DFT results

[DFT-r2SCAN] BeZnSn₂As₄ in I4̄, (001) surface plane, terminated by half a layer of As over ZnSn, from the bulk band edges: surface electron affinity = 4.27 eV
[DFT-r2SCAN] stannite Cu2MnSnSe4 in I-42m: vibrational contribution to the free energy at 50 K = 25 meV atom⁻¹, vibrational contribution to the free energy at 100 K = 19 meV atom⁻¹, vibrational contribution to the free energy at 200 K = -4 meV atom⁻¹, vibrational contribution to the free energy at 298 K = -40 meV atom⁻¹, vibrational contribution to the free energy at 600 K = -191 meV atom⁻¹, vibrational contribution to the free energy at 1000 K = -451 meV atom⁻¹
[DFT-r2SCAN] MoSi2-type Hf2Cu in I4/mmm: EFG tensor eigenvalue Vzz for Hf = -1.06 ×10²¹ V/m², hafnium electric field gradient (EFG) asymmetry parameter = 0.00, magnitude of the Hf quadrupole coupling constant = 86.3 MHz, highest zero-field quadrupole resonance frequency of the Hf nuclei = 18.5 MHz, EFG tensor eigenvalue Vzz for Cu = -4.03 ×10²¹ V/m², copper electric field gradient (EFG) asymmetry parameter = 0.00
[DFT-HSE06] MgZn₅S₂Se₄ in Cm, -1.5% uniaxial strain along [001], other dimensions held: computed band gap = 2.82 eV
[DFT-PBEsol] ZnTa2O6 in P42/mnm: computed band gap = 2.87 eV; vs experimental value: ZnTa2O6 (Pbcn): band gap = 4.36 eV
[DFT-r2SCAN] Y₃CuGeS₇ in P6₃, chlorine-on-sulfur substitution (Cl_S) (site 2 of 3), 1 in 28: ΔE_sub = 0.60 eV
[DFT-r2SCAN] Cu₅GeP in P4/mmm: average Bader volume of Cu = 11.8 Å³, average Bader volume of Ge = 15.9 Å³, average Bader volume of P = 15.4 Å³
[DFT-PBEsol] Zr₃AlN in Cmcm, tantalum-on-zirconium substitution (Ta_Zr) (14-fold site), 1 in 18: ΔE_sub = 0.77 eV
[DFT-r2SCAN] MgZn3Se4 in P-43m (remark: signs depend on the cell's orientation): second-harmonic generation coefficient d14 = 15.7 pm/V
[DFT-r2SCAN] AlAuOSe in Cmme: lowest ω_opt(Γ) (< 0 if imaginary) = -147.7 cm⁻¹
[revPBE] NaInTe₂ in I4/mcm: cell volume per atom = 33.9 Å³ per atom; vs experimental value: volume = 31.53 Å³/atom (diffraction)
[DFT-r2SCAN] Nb5Rh in Cmmm: σ_abs/V for a small spherical nanoparticle in water at λ = 400–700 nm = 10 μm²/μm³, σ_abs/V for a small spherical nanoparticle in water at λ = 700–1350 nm = 2.7 μm²/μm³